Computed values

According to r2SCAN+U, CrTiO$_{3}$ (P1) has a bulk modulus B of 214 GPa.

According to r²SCAN, Ga$_{10}$Ge$_{2}$O$_{19}$ (P1) has a bulk modulus B of 101 GPa.

At the r²SCAN level, Ba$_{2}$Au$_{5}$Zn$_{5}$ (Amm2) shows a bulk modulus B of 70 GPa.

At the GGA-PBEsol level, Y2Mn3RuSi4 (C222) (remark: doubtful: it relaxed to a cell whose proportions differ from the given one's by over 8%) shows a bulk modulus B of 149 GPa.

At the r²SCAN level, Sr$_{2}$Cu$_{3}$Ga$_{5}$ (P$\bar{4}$m2) shows a bulk modulus B of 67 GPa.

According to r²SCAN, Fe$_{5}$RhPt$_{4}$ (Pmmm) has a bulk modulus B of 216 GPa.

According to B3LYP, rock-salt strontium monotelluride (Fm$\bar{3}$m) has a bulk modulus B of 32 GPa. In experiments on it, the bulk modulus is 40 GPa (powder, high-pressure X-ray diffraction).

According to r²SCAN, AgZn$_{6}$Al$_{3}$ (P$\bar{3}$m1) has a bulk modulus B of 92 GPa.

According to r²SCAN, UZr$_{3}$C$_{4}$ (I4$_{1}$32) has a bulk modulus B of 226 GPa.

At the r²SCAN level, Y$_{5}$PSe$_{4}$ (I4/mmm) shows a bulk modulus B of 84 GPa.

According to PET-OMat-S (machine-learned potential), Y$_{2}$Cr$_{2}$B$_{3}$ (C2/m) has a bulk modulus B of 106 GPa.

At the r²SCAN level, ZrPdAs (Pmmn) shows a bulk modulus B of 156 GPa.

According to HISS, NbAu (P4/mmm) has a bulk modulus B of 201 GPa.

According to r²SCAN, gadolinium digermanate (Fd$\bar{3}$m) has a bulk modulus B of 210 GPa.

According to r²SCAN, TaNb$_{2}$C$_{3}$ (C2/m) has a bulk modulus B of 321 GPa.

According to GGA-PBEsol, Mg2SnGeP4 (I-4) has a bulk modulus B of 64 GPa.